Computed values

W2B on CdSe(0001); r2SCAN with HSE06 band edges (remark: this method failed its lab check); ΦBn -0.46 eV; ΦBp 1.88 eV
Rb2Sm2PaTe6 (space group C2/m, #12); r2SCAN+rVV10; energy separation to the next valence band of the same spin 1.02 eV; energy spacing ΔE between the α- and β-spin valence-band tops 0.91 eV
Sr2NiPtIn4 (space group Amm2, #38); r²SCAN; number of electrons in occupied 3d states per Ni atom 9.0; nickel 3d band centre (filled states only, Fermi level at zero) -1.50 eV; number of electrons in occupied 5d states per Pt atom 9.2; platinum 5d band centre (filled states only, Fermi level at zero) -3.27 eV; number of electrons in occupied 5s states per In atom 1.3; indium 5s band centre (filled states only, Fermi level at zero) -5.64 eV
SrHgO2 (space group R-3m, #166); r²SCAN; effective LO phonon energy ħω_LO 44 meV
BiSe2 (space group C2/m); r2SCAN+rVV10 shifted to the HSE06 gap; RI at 589 nm (33° from the c axis) 4.12; refractive index for 589 nm light polarised at an angle of 50° to the a-axis 4.38; refractive index n along [010] at λ = 589 nm 4.59
CSi7 (space group R3m, #160); BEEF-vdW; volume 17.9 Å³ per atom
CdInAsS (space group R3m, #160), oxygen dopant on an arsenic site, optimal growth conditions for forming the defect; r2SCAN+rVV10 with HSE06 band edges; formation energy (charge +1, Fermi level at VBM) 0.69 eV; formation energy (charge 0, Fermi level at VBM) 1.59 eV; formation energy (charge -1, Fermi level at VBM) 3.19 eV
CrPt9Zn2 (space group P4/mmm, #123); r²SCAN; ΔHf -0.37 eV atom⁻¹
Ba3Ca2Ge2N6 (space group C2/c, #15); r²SCAN; B/G 2.39; vl 4.77 km s⁻¹; transverse elastic wave velocity vt 2.47 km s⁻¹; average sound velocity 2.77 km s⁻¹; ΘD 313 K; κL,min 0.78 W m-1 K-1
Gd3AgSnS7 (space group P6_3, #173); r²SCAN; closest Sn–S contact distance 2.38 angstrom; closest Ag–S contact distance 2.48 angstrom; closest Gd–S contact distance 2.76 angstrom
rock-salt strontium monotelluride, neutral missing tellurium atom, Te-rich regime; r2SCAN+rVV10; ΔEf 4.71 eV
2D heterostructure GeI2/In2Se3-oct; HSE06 with r2SCAN's spin-orbit shift; calculated bandgap of In2Se3-oct 1.50 eV; calculated bandgap of GeI2 2.66 eV
Ru6CoNi3 (space group P4mm, #99); SevenNet-l3i5 (machine-learned potential); elastic modulus C44 113.7 GPa; ν (Hill average) 0.343; isotropic aggregate VP 5.630 km s⁻¹; transverse elastic wave velocity in the polycrystal 2.754 km s⁻¹; θD from the mean sound velocity 393.1 K
orthorhombic calcium dibromide; OFR2; volume 31.5 Å³ per atom; vs lab value: volume 32.74 Å³/atom (diffraction)
Ba2Au4Zn3In (space group P-4m2, #115); r²SCAN; number of electrons in occupied 5s states per In atom 1.6; indium 5s band centre (filled states only, Fermi level at zero) -5.40 eV; number of electrons in occupied 5p states per In atom 2.8; indium 5p band centre (filled states only, Fermi level at zero) -2.65 eV
Be2SSe (space group I-42d); PBEsol+D3(BJ) (remark: doubtful); electron effective mass m* 0.34 m₀
KSnIO6 (space group P312); r²SCAN; me* (∥ ab) 0.51 m₀; electron effective mass me* along the c direction 0.97 m₀
U2Pd2Sn (space group P4/mbm, #127); r²SCAN; ρλ product along the least favorable axis 40.9 ×10⁻¹⁶ Ω m²
BaRhIrB2 (space group I-4m2, #119); r²SCAN; σ_abs/V for a small spherical nanoparticle in water at λ = 400–700 nm 15 μm²/μm³; σ_abs/V for a small spherical nanoparticle in water at λ = 700–1350 nm 8.1 μm²/μm³
Ag2BiO3 (space group Pnn2, #34), hole transport; r2SCAN + spin-orbit coupling (remark: The undoped crystal's own electrons and holes change the coefficient by 10 μV/K or more up to 10¹⁹ per cm³ at 900 K, and the second set's often at heavier doping and lower temperature too. Those values hang on the gap, and on giving electrons and holes the same relaxation time. r2SCAN usually makes a gap too narrow. HSE06 gives these bands a gap of 1.50 eV); thermoelectric power at 300 K and a carrier density of 1e+18 cm⁻³ 525 μV K⁻¹; thermoelectric power at 300 K and a carrier density of 1e+19 cm⁻³ 329 μV K⁻¹; thermoelectric power at 300 K and a carrier density of 1e+20 cm⁻³ 150 μV K⁻¹; thermoelectric power at 300 K and a carrier density of 1e+21 cm⁻³ 62 μV K⁻¹
Sr2CaSe3 (space group Immm), at 600 K; r2SCAN+rVV10; cubic anharmonic force as a percentage of the harmonic force at classical thermal displacements 26; percent 4-phonon contribution to τ⁻¹ of heat-carrying phonons 19; coherence contribution to lattice thermal conductivity in percent 5
VCrPt6 (space group P4/mmm, #123); r²SCAN; compression modulus 247 GPa
CaLaNiCu (space group Amm2, #38), ε_[001] = -4.5%, uniaxial; PBEsol+SOC; electronic DOS in a window of about ±0.2 eV centered on the Fermi energy 0.755 states/eV per atom; ⟨vF⟩ 3.366 10⁵ m/s
Ca3Ge2As4 (space group P21/c), Sn on As's site, site 4e at 0.49 0.2 0.77; r2SCAN with HSE06 band edges; number of singly occupied orbitals in the 0 charge state 1; number of singly occupied orbitals in the -1 charge state 0.00
BaSn2O2(OH)2 (space group P2_1/m, #11); r2SCAN+rVV10; powder SHG coefficient 0.00 pm/V; largest nonlinear optical coefficient d with fundamental and second harmonic polarised in the same direction 0.00 pm/V
RhPt3Ga2 (space group Pmc2_1, #26); r²SCAN; number of electrons in occupied 4d states per Rh atom 8.4; rhodium 4d band centre (filled states only, Fermi level at zero) -2.25 eV; number of electrons in occupied 5d states per Pt atom 9.0; platinum 5d band centre (filled states only, Fermi level at zero) -3.49 eV; number of electrons in occupied 4s states per Ga atom 1.1; gallium 4s band centre (filled states only, Fermi level at zero) -7.67 eV
TbHoO2(OH)2 (space group Pm, #6); r²SCAN; closest O–H contact distance 0.96 angstrom; closest Ho–O contact distance 2.25 angstrom; closest Tb–O contact distance 2.27 angstrom
CuMn4InSe8 (space group F-43m, #216); r²SCAN; total magnetic moment per atom 1.14 μB per atom
Ti5Te8 (space group C2/m, #12); r²SCAN; volume 26.3 Å³ per atom
K3AuO2 (space group P42/mnm); r2SCAN shifted to the HSE06 gap; refractive index n (λ → ∞) 1.81; ion-clamped dielectric constant 3.29; refractive index n (λ = 589 nm) 1.87; birefringence Δn at long wavelengths 0.072; refractive-index anisotropy at 589 nm 0.082; Abbe number 18
Sc4BiSbN (space group Cmcm); r²SCAN; logarithmic volume derivative of the magnetic moment 2.43; inverse volume compressibility 85.9 GPa
Ir5Ni (space group P4/mmm, #123), under biaxial strain of +2% in the (110) plane, other dimensions fixed; HSE12; electronic DOS in a window of about ±0.2 eV centered on the Fermi energy 0.618 states/eV per atom; strain energy 26.61 meV atom⁻¹; average of the two in-plane principal stresses (tension taken as positive) 15.02 GPa